First-principles data

Co5Al6 (Immm, #71) (under uniaxial strain of +1.6% in the [100] direction) was studied in DFT-LDA, where its calculated E_gap equals 0.00 eV. Ag2In2Te3Se (C2, #5) was studied in HSE06 hybrid DFT, where its calculated E_gap equals 0.95 eV. Within HSE06 hybrid DFT, Cs2MnP2Se6 (P2_1/c, #14) is found to have a calculated E_gap of 2.69 eV. In experiments on it, the band gap is 2.19 eV (powder, 295 K, diffuse reflectance). Within r2SCAN+U, CoMnWO6 (P-31c, #163) is found to have a calculated E_gap of 1.99 eV. Within r2SCAN+rVV10, C28H32Br2CuN8O2 (P-1, #2) is found to have a calculated E_gap of 2.08 eV. MgTi2Si4O12 (P1, #1) was studied in HSE06 hybrid DFT, where its calculated E_gap equals 2.62 eV. Within AM05, Hf2V3Rh (R-3m, #166) is found to have a calculated E_gap of 0.00 eV. Within r2SCAN+rVV10, CaSnS2 (P2_1/m, #11) is found to have a calculated E_gap of 0.62 eV.